First-principles data

At the r2SCAN meta-GGA level, Sc4Pt2AgGa (R-3m) shows a 400–700 nm absorption cross section per volume of a sphere in water in the small-particle limit of 23 μm²/μm³ and a 700–1350 nm absorption cross section per volume of a sphere in water in the small-particle limit of 9.0 μm²/μm³.
According to PBEsol+U, LiFeAl2O6 (C2/m) (remark: not the ground state) has a maximum atom-resolved spin moment of 2.877 μ_B.
At the DFT (PBEsol) level, TlPtF3 (Pm-3m) (remark: without LO-TO splitting) shows a highest phonon wavenumber at q = 0 (without LO–TO splitting) of 427 1/cm.
At the r2SCAN+SOC level, Sr3Zn3BiAs2H3 (R3) shows a m_e* of 0.12 m_e.
According to HSE06 hybrid DFT, Cs2CdPH (P2_1/m) has a computed E_gap of 2.32 eV.
According to r2SCAN meta-GGA, CuRhS2 (P21/m) has a density of states effective mass for electrons of 1.0 m_e, a conduction-band effective DOS at room temperature of 2.6e+19 cm^-3, an energy separation to the next conduction band of 0.54 eV, an effective mass (holes) of 1.7 m_e, a hole DOS effective mass of 6.1 m_e and a VB effective density of states at room temperature of 3.8e+20 cm^-3.
According to HSE06 + spin-orbit coupling, conduction-band electrons in ZnAs2 (P2_1/c) has a highest power factor normalised by the relaxation time at room temperature with a Seebeck coefficient of magnitude no less than 100 microvolts per K of 1.8 ×10¹⁰ W/(m K² s).
According to Boltzmann equation in r2SCAN, with Se's mass set to 32.1, CuAlTeSe (Cc) (temperature: 300, mass of: Se, mass: 32.1) has a wave-like tunneling fraction of the lattice thermal conductivity at room temperature from the Boltzmann transport equation in r2SCAN with the mass of one element altered of 1.03 %, a four-phonon scattering fraction for heat-carrying modes at room temperature from the Boltzmann transport equation with r2SCAN and an altered atomic mass for one element of 12.4 %, a phonon mean free path at 50% cumulative lattice thermal conductivity at room temperature (BTE, r2SCAN, one element's mass changed) of 204.7 nm, a BTE-calculated LTC along the a axis at room temperature using r2SCAN with one element assigned a different mass of 6.94 W/(m·K), a b-direction κ_ph at room temperature from the Peierls–Boltzmann equation at the r²SCAN level, with one element assigned a different atomic mass of 6.67 W/(m·K) and a κ_L along c at room temperature (r2SCAN BTE, mass of one atomic species changed) of 7.80 W/(m·K).
At the HSE06 hybrid DFT level, HfZrO2S2 (P4mm) shows a cell volume per atom of 13.5 A^3/atom.
At the a learned potential level, (SiO2)0.634(Al2O3)0.242(TiO2)0.124 glass shows a volumetric mass density of 2.480 g/cm³, a number density n of 71.622 atoms/nm³ and a coordination number averaged over all cations of 4.175.
According to HSEsol, corundum-type In2O3 (R-3c) has a cell volume per atom of 12.4 A^3/atom. Experimentally, In2O3 (R-3c) has a volume of 12.61 Å³/atom (diffraction).
At the MACE-MPA-0 (machine-learned potential) level, LaEuPd6Au4 (Immm) shows a lowest ω_opt(Γ) (< 0 if imaginary) of -32.89 1/cm.
At the r2SCAN meta-GGA level, NiPd5Te (P4/mmm) shows a D(E_F) with spin-orbit interaction of 0.38 per eV per atom.
According to r2SCAN meta-GGA, NbBO4 (I41/amd) has a cell volume per atom of 8.9 A^3/atom. Measurements on NbBO4 (I41/amd) find a volume of 8.81 Å³/atom (diffraction).
According to r2SCAN meta-GGA, monoclinic ZnWO4 has an elastic modulus c46 of -5.4 GPa.
At the SCAN level, K3TeF (Pm-3m) shows a computed E_gap of 3.14 eV.